zinc-blende aluminum phosphide [F-43m] (under 8 GPa) was studied in PBEsol+D3, where its harmonic average of the effective mass of holes over crystal directions equals 0.362 m_0.

MgCrV2O6 [R3] was studied in r2SCAN, where its site magnetic moment (max.) equals 2.31 Bohr magnetons, its magnetization equals 0.00 T, its absolute value of the spin polarization at EF equals 100 % and its FM stabilisation energy against the most favourable competing order equals -17 meV per magnetic atom.

Within r2SCAN, hexagonal Bi5TiY3 [P63/mcm] is found to have a V/N of 27.5 Å^3/atom.

Within r2SCAN, Mg(SCN)2 [Pm] is found to have a ΔEf of -0.21 eV per atom.

antifluorite sodium oxide was studied in PET-MAD-S 1.6 (machine-learned potential), where its V/N equals 13.8 Å^3/atom. Experiment gives Na2O (Fm-3m) a volume of 14.25 Å³/atom (diffraction).

tetragonal LiBGeO4 [I-4] was studied in WC, where its effective mass of electrons equals 0.58 m_0.

Within PBE, cubic Au3Li4I13 [P23] is found to have a mass density of 2.69 g/cm³, a formation energy with respect to competing phases of 50 meV atom⁻¹ and a cohesive energy per atom of 2.12 eV per atom.

Within r2SCAN+rVV10, cubic AuSr2As [Fm-3m] is found to have a V/N of 27.0 Å^3/atom.